Crystal & Space group & Case & Functional & Luminescence energy of divalent manganese [eV] \\
\hline
Mg$_2$SnS$_4$ & Pnma & - & a hybrid's calculation of manganese's light (HSE06 ΔSCF on r²SCAN+U's structure, scaled to measurement) & 1.63 \\
MgZnI$_4$ & Pnma & ion: Mn2+ & a hybrid's calculation of manganese's light (HSE06 ΔSCF on r²SCAN+U's structure, scaled to measurement) & 1.88 \\